DFT results

r2SCAN+rVV10 predicts that Rb2Cu(O2)Cl4 (space group I4/mmm) has an effective mass of electrons in the (001) plane of 1.9 mₑ. HISS predicts that trigonal Rb3Sb2Br9 (space group No. 164) (geometry from r2SCAN plus rVV10 nonlocal correlation) has a calculated energy gap of 2.54 eV. Measurements on Rb3Sb2Br9 (P-3m1) find an optical gap of 2.48 eV (at an unstated temperature). r2SCAN+rVV10 gives trigonal LiHgPaCl6 (space group No. 163) a calculated lowest direct energy gap with spin–orbit effects of 1.02 eV. r2SCAN+rVV10 gives amorphous Hf67Ti25Ta8 oxide (remark: a learned potential made the glass) a density of 8.05 g/cm3. r2SCAN+rVV10 with HSE06 band edges predicts that tetragonal CdSiAs2(101) on an orthorhombic Rh2S3(100) substrate has a valence band offset ΔE_v (positive if lower in the substrate) of 0.27 eV and a conduction band offset ΔE_c (positive if lower in the substrate) of 0.58 eV. DFT (r2SCAN) gives orthorhombic SrLaAuS3 (space group No. 63) an a-axis electron effective mass of 0.30 mₑ, an electron mass parallel to the c-axis of 0.35 mₑ and a m_e*[010] of 0.35 mₑ. r2SCAN+rVV10 gives a cubic K2S(110)/orthorhombic ZrO2(110) junction a work of interfacial separation of 1.43 J/m2, a minimum atom–atom distance between film and substrate of 2.49 angstrom and a potential step due to the interface dipole of -1.16 eV. DFT (r2SCAN) predicts that rhombohedral Sr3Ag2In7 (space group No. 166) has a volume-specific absorption cross-section σ_abs/V of a small sphere in H₂O (400–700 nm) of 18 μm²/μm³ and a volume-specific absorption cross-section σ_abs/V of a small sphere in H₂O (700–1350 nm) of 4.1 μm²/μm³. r2SCAN+rVV10 predicts that Sb2S3 (space group C2/m) (at 300 K) has a lattice thermal conductivity along the a axis within a single 100 nm grain of 0.81 W/m·K, a b-axis lattice thermal conductivity of a single 100 nm grain of 3.7 W/m·K and an intragrain lattice thermal conductivity along c for a grain size of 100 nm of 0.39 W/m·K. r2SCAN with spin–orbit coupling predicts that holes in MgHgS2 (space group R3m) (remark: The undoped crystal's own electrons and holes change the coefficient by 10 μV/K or more up to 10¹⁸ per cm³ at 900 K, and the second set's often at heavier doping and lower temperature too. Those values hang on the gap, and on giving electrons and holes the same relaxation time. r2SCAN usually makes a gap too narrow. HSE06 gives these bands a gap of 1.68 eV) has a peak relaxation-time-normalized power factor at 300 K of 13 ×10¹⁰ W/(m K² s), a peak relaxation-time-normalized power factor at 600 K of 29 ×10¹⁰ W/(m K² s) and a peak relaxation-time-normalized power factor at 900 K of 45 ×10¹⁰ W/(m K² s). DFT (r2SCAN) gives cubic VNi6Al (space group No. 225) a density of 8.21 g/cm3, an energy above the convex hull of competing phases of 32 meV/atom, an atomisation energy per atom of 4.84 eV per atom and a density of states at the Fermi level of 0.39 per eV per atom. DFT (r2SCAN) gives a (11-3)-oriented monoclinic K2Mg2O3 surface (space group No. 14) a surface energy per unit area of 0.76 J/m2. DFT (r2SCAN) predicts that trigonal Mg3Cd3Se5Te (space group No. 156) has an enthalpy of formation of -1.06 eV per atom. DFT (r2SCAN) predicts that Fe migration by the interstitial mechanism in MoS2 (bulk 2H, charge 0, unpaired electrons: 2) (remark: By the program's test, r2SCAN's top is a crossing of two electronic states, and not a smooth saddle; In r2SCAN, at the highest saddle, 1.0 electrons are in levels that lie above the host's conduction edge or under 0.15 eV below it, so they may be the host's, and the defect may not hold this charge there; this method missed its lab check) has a migration energy within the (0 0 1) plane of 0.63 eV. r2SCAN on a learned potential's paths predicts that migration of the Nb vacancy in A15 Nb3Te (path: the easiest) has a migration barrier E_m of 1.89 eV. DFT (r2SCAN) predicts that tetragonal TiFe4Al8 (space group No. 139) (remark: metallic, and in good metals electrons carry most of the heat) has a bulk-to-shear modulus ratio of 1.39, a speed of sound (longitudinal) of 7.40 km/s, a transverse sound velocity of 4.49 km/s, a mean sound speed of 4.96 km/s, a T_D of 615 K and a minimum lattice thermal conductivity of 1.6 W/m·K.